Calculated properties

With r2SCAN, we obtain for RbFeS$_{2}$ (C2/c) a mean-field estimate of the ordering temperature of 2000 K, a T$_{CW}$ of -2300 K, a bandwidth of the spin-wave dispersion of 235 meV, a highest magnon speed of 98 km/s and a magnon velocity (minimum) of 9.4 km/s. When it is measured, the highest magnon energy is 203 meV (roughly, at 4 K, by inelastic neutron scattering, on a powder). Calculations on LaIr2Si2N (I4/mmm) with r2SCAN yield an occupation n_3p per Si atom of 2.3, a centroid of the occupied Si 3p PDOS (E$_{F}$ = 0) of -5.16 eV, an occupation n_2p per N atom of 4.4 and a centroid of the occupied N 2p PDOS (E$_{F}$ = 0) of -5.27 eV. With r2SCAN, we obtain for ZrNi$_{6}$Sn (P4/mmm) an avg. Bader vol. (Zr) of 11.9 Å^3, an avg. Bader vol. (Ni) of 12.4 Å^3 and an avg. Bader vol. (Sn) of 14.9 Å^3. Calculations on Li2CdGeS4 (Pmn21) (temperature: 300) with Boltzmann equation in r²SCAN yield a directionally averaged lattice thermal conductivity κ$_{L}$ at 300 K from the r2SCAN phonon BTE of 4.90 W m⁻¹ K⁻¹, a minimum over directions of the lattice thermal conductivity κ$_{l}$ at 300 K from r2SCAN Boltzmann transport of 3.58 W m⁻¹ K⁻¹, a κ$_{L}$ anisotropy (max/min) at 300 K from the r²SCAN phonon BTE of 1.71, an average relative linewidth ⟨Γ/ω⟩ at 300 K from the r2SCAN phonon Boltzmann equation of 1.40 % and a coherence fraction κ$_{C}$/(κ$_{P}$ + κ$_{C}$) at 300 K from r2SCAN BTE calculations of 2.00 %. With PBEsol, we obtain for Mo$_{2}$AlC(11$\bar{2}$0) surface (R3m) (4.5 Å slab) a density of electronic states g(E) within roughly 0.2 eV on either side of the Fermi level of 0.784 states/eV per atom. With r²SCAN+rVV10, we obtain for InOCl on PtSe2 an interface binding energy of 10.3 meV/Å^2, a separation between the two sheets of 3.41 angstrom and an interface dipole potential step of -0.0302 eV. With r2SCAN, we obtain for the Si$_{\mathrm{O}}$ defect in Al$_{40}$O$_{60}$ glass (mean value for the sites sampled) (remark: the same calculation in HSE06 failed its lab check; a learned potential made the glass) a trap level E$_{t}$ − E$_{v}$ (1+/2+) of 2.85 eV, a trap level E$_{t}$ − E$_{v}$ (0/1+) of 2.75 eV, a trap level E$_{t}$ − E$_{v}$ (1-/0) of 4.16 eV, a trap level E$_{t}$ − E$_{v}$ (2-/1-) of 3.67 eV, a trap level E$_{t}$ − E$_{v}$ (0/2+) of 2.80 eV and a trap level E$_{t}$ − E$_{v}$ (2-/0) of 3.92 eV. Calculations on Ni8Ge2As (C2/m) with r2SCAN yield a CIE 1976 lightness of 78, a colour parameter a* of 0.00, a CIELAB b* of 9 and a metric chroma C*$_{ab}$ of 9. Calculations on LuTi$_{4}$C$_{2}$O$_{4}$ (P2/m) with r2SCAN yield a mean atomic volume of 11.2 Å³ per atom. Calculations on Cd$_{4}$Zn$_{4}$Se$_{7}$Te (Pmm2) with N12-SX yield a calculated smallest direct gap of 1.634 eV. Calculations on AgCu$_{2}$O$_{2}$(SO$_{4}$)$_{2}$(10$\bar{1}$) surface (C2/m) (outermost layer a half-occupied layer of Ag, subsurface O) with r2SCAN yield a work function of 7.97 eV. Calculations on BaPd$_{2}$In$_{2}$ (I4/mmm) with r2SCAN yield a width of the photon-energy range with hyperbolic dispersion of 0.00 eV and an avg. Im ε$_{inter}$ for λ from 800 to 2500 nm of 40. With r2SCAN, we obtain for Ba$_{2}$Ir$_{7}$O$_{18}$ (P$\bar{1}$) a modulus of rigidity (G) of 71.8 GPa, an E of 185 GPa, a Poisson's ratio of 0.29, a ρ of 9.67 g/cm³, a bulk modulus (K) of 142 GPa and a universal elastic anisotropy index of 0.56. With LDA, we obtain for half-Heusler TaIrGe an average electron effective mass of 0.26 m_e. Calculations on the O$_{\mathrm{Cl}}$ defect in Cs$_{5}$Nb$_{2}$S$_{4}$Cl$_{9}$ (Immm) (Wyckoff 8l, x/a = 0, y/b = 0.25, z/c = 0.13) with r²SCAN+rVV10 with HSE06 band edges yield a PL band width W(300 K) for electron capture by the 0 state of 0.44 eV. With r2SCAN, we obtain for LaCu$_{4}$Al$_{6}$ (P$\bar{6}$m2) a modulus of rigidity (G) of 65.7 GPa, an E of 164 GPa, a Poisson's ratio of 0.25, a ρ of 5.30 g/cm³, a bulk modulus (K) of 107 GPa and a universal elastic anisotropy index of 0.15. With SevenNet-l3i5 (machine-learned potential), we obtain for Ti$_{4}$Cr (I4/m) (using the V$_{4}$Cr cell parameters) a lowest optical phonon frequency at Γ (imaginary shown as negative) of 98.59 1/cm. With r2SCAN, we obtain for LiPO2F2 (C2/c) an avg. Bader vol. (Li) of 3.1 Å^3, an avg. Bader vol. (P) of 2.9 Å^3, an avg. Bader vol. (O) of 20.0 Å^3 and an avg. Bader vol. (F) of 17.4 Å^3. Calculations on the Hg$_{0.6875}$Mg$_{0.3125}$S$_{0.5}$Te$_{0.5}$/MgTe$_{0.625}$Se$_{0.375}$ heterojunction, coherently strained to (001)-oriented Zn$_{0.25}$Mg$_{0.75}$Te with HSE06 with spin–orbit coupling yield a conduction band offset of MgTe0.625Se0.375 with respect to Hg0.6875Mg0.3125S0.5Te0.5 of 1.70 eV, a valence band offset of Hg0.6875Mg0.3125S0.5Te0.5 with respect to MgTe0.625Se0.375 of 0.440 eV, a calculated band gap of Hg$_{0.6875}$Mg$_{0.3125}$S$_{0.5}$Te$_{0.5}$ of 0.645 eV and a calculated band gap of MgTe0.625Se0.375 of 2.79 eV. With SCAN+rVV10, we obtain for B5PN2Sb2 (I-4m2) a formation enthalpy of 0.35 eV/atom. With r²SCAN+rVV10, we obtain for RbCdSbS$_{3}$ (P2$_{1}$/m) an avg. Bader vol. (Rb) of 27.6 Å^3, an avg. Bader vol. (Cd) of 19.5 Å^3, an avg. Bader vol. (Sb) of 23.1 Å^3 and an avg. Bader vol. (S) of 31.8 Å^3. Calculations on the Ge$_{\mathrm{Lu}}$ defect in Lu$_{6}$Ge$_{4}$O$_{17}$ (P2/c) (4g site at (0.33, 0.41, 0.69)) with HSE06 (remark: further charges may be stable) yield a trap level E$_{t}$ − E$_{v}$ (1-/1+) of 3.59 eV and a trap depth E$_{c}$ − E$_{t}$ (1-/1+) of 1.78 eV. Calculations on In2BiTe (Cmcm) with r²SCAN+rVV10 yield an ε′(633 nm) of 3.6 and an imaginary part of the relative permittivity at 633 nm of 27. With r2SCAN, we obtain for Y3Mg2Zr2 (Cmmm) a Drude plasma frequency of 2.36 eV, a square root of the mean-square Fermi velocity of 2.94 ×10⁵ m/s, a ρ·λ of 27.8 ×10⁻¹⁶ Ω m², a lowest plasma frequency ω$_{p}$ of 2.15 eV, a maximum plasma frequency of 2.65 eV and a resistivity × MFP along the best axis of 25.7 ×10⁻¹⁶ Ω m².